DFT results

Crystal & Space group & System & Theory & Result & expt. \\
\hline
indium triphosphide & R$\bar{3}$m & - & DFT-r2SCAN & highest Γ-point phonon frequency without LO–TO splitting 433 cm⁻¹; frequency of the lowest-lying optical mode 76 cm⁻¹; r.m.s. frequency √⟨ω²⟩ of the vibrational modes 271 cm⁻¹ & - \\
AlN$_3$Sc$_2$ & I4/mmm & +1.5% uniaxial strain along [001] & DFT-PBEsol & elastic stiffness constant C$_{33}$ 348.6 GPa; elastic stiffness constant C$_{44}$ 180.0 GPa; strain-induced change in total energy 2.268 meV per atom; σ (uniaxial, tension positive) 4.736 GPa; polycrystalline Poisson's ratio ν (Hill average) 0.191; longitudinal acoustic velocity (polycrystalline average) 10.08 km/s & - \\
hexagonal gadolinium oxide & P$\bar{3}$m1 & -4.5% uniaxial strain along [1-100] & DFT-PBEsol & V/N 13.8 Å³/atom & unstrained Gd2O3 (Ia-3): volume 15.80 Å³/atom (293 K, diffraction) \\
BrLi$_4$N & R$\bar{3}$m & - & r2SCAN+rVV10 & calculated VBM–CBM gap 2.17 eV & - \\